Computed values

As measured, MoP (P-6m2) at ambient pressure has a volume of 14.35 Å³/atom (diffraction).
Q: What does PBE give for WC-type MoP (at 4 GPa)?
A: The cell volume per atom is 14 A^3/atom.

Task: estimate the r²SCAN result for ordered Ba1.5Ca0.5Bi [P4/mmm, no. 123].
Answer: cell volume per atom 42 A^3/atom

Q: What does PBE+U give for Co2Na5F12 [P1, no. 1]?
A: The cell volume per atom is 13 A^3/atom.

Task: estimate the r²SCAN result for MgLiF3 [Cmcm, no. 63].
Answer: cell volume per atom 10 A^3/atom

Q: What does PBE give for MnZn2As2 [P-3m1]?
A: The cell volume per atom is 19 A^3/atom.

Task: estimate the PET-MAD-S 1.6+D3(BJ) (machine-learned potential) result for AlBNP [P3m1, no. 156] (-0.5% uniaxial strain along [1-100]).
Answer: cell volume per atom 11 A^3/atom

Measurements on SiO2 (P3221) find a volume of 12.54 Å³/atom (diffraction).
Q: What does r²SCAN give for SiO2 [R-3]?
A: The cell volume per atom is 18 A^3/atom.

Measurements on ErBO3 (C2/c) find a volume of 10.79 Å³/atom (293 K, diffraction).
Q: What does r²SCAN give for ErBO3 [R-3c, no. 167]?
A: The cell volume per atom is 11 A^3/atom.

Q: What does r²SCAN give for C9H [C2/m]?
A: The cell volume per atom is 8 A^3/atom.

Task: estimate the PBE result for MnMg2H7 [Fmm2, no. 42].
Answer: cell volume per atom 7 A^3/atom

Experimentally, unstrained KF (Fm-3m) has a volume of 19.11 Å³/atom (diffraction).
Q: What does PBEsol+D3(BJ) give for carobbiite (KF) (+1% biaxial strain in the (001) plane)?
A: The cell volume per atom is 18 A^3/atom.

Q: What does PBEsol give for Ru2VTi [Fm-3m, no. 225]?
A: The cell volume per atom is 14 A^3/atom.

Task: estimate the AM05 result for half-Heusler LiZnAs [F-43m].
Answer: cell volume per atom 17 A^3/atom

Q: What does PBE give for MoZrP [P-62m, no. 189]?
A: The cell volume per atom is 16 A^3/atom.

Task: estimate the PBE result for AgRh3 [P4/mmm, no. 123].
Answer: cell volume per atom 15 A^3/atom

Task: estimate the optB86b-vdW result for TlCaF5 [P4/mmm].
Answer: cell volume per atom 12 A^3/atom